Simulation summary

CrPt₂ (space group I4/mmm) was studied in SevenNet-0 (machine-learned potential), where its average volume per atom equals 14 Å^3/atom. Ba₃SeS₂ (space group P3̄m1) was studied in r2SCAN+rVV10, where its average volume per atom equals 34 Å^3/atom. Ti₂TaC (space group P6₃/mmc) was studied in DFT (r2SCAN), where its average volume per atom equals 14 Å^3/atom. Within DFT (r2SCAN), CoSi (space group Pnma) is found to have an average volume per atom of 11 Å^3/atom. Within r2SCAN+rVV10, Be₂CON₂ (space group P6₃cm) is found to have an average volume per atom of 7 Å^3/atom. Ag₉Cu (space group Pmmm) was studied in DFT (r2SCAN), where its average volume per atom equals 17 Å^3/atom. BiInO3 (space group Pcca) was studied in DFT (r2SCAN), where its average volume per atom equals 16 Å^3/atom. When BiInO3 (Pna21) is measured, the volume is 13.99 Å³/atom (diffraction). TlBaUSe₄ (space group I4mm) was studied in r2SCAN+rVV10, where its average volume per atom equals 34 Å^3/atom. Ba2Pd4AuBi3 (space group P-4m2) was studied in optPBE-vdW, where its average volume per atom equals 26 Å^3/atom. Li2Mo2O7 (space group P-1) was studied in r2SCAN+U+rVV10, where its average volume per atom equals 11 Å^3/atom. fassinaite (Pb₂(CO₃)(S₂O₃)) was studied in DFT (r2SCAN), where its average volume per atom equals 15 Å^3/atom. As measured, it has a volume of 14.89 Å³/atom (diffraction). zinc blende ZnSe (space group F4̄3m) (+2.25% uniaxial strain along [110]) was studied in CHGNet 0.3.0 (machine-learned potential), where its average volume per atom equals 24 Å^3/atom. Experiment gives unstrained ZnSe (F-43m) a volume of 22.76 Å³/atom (diffraction).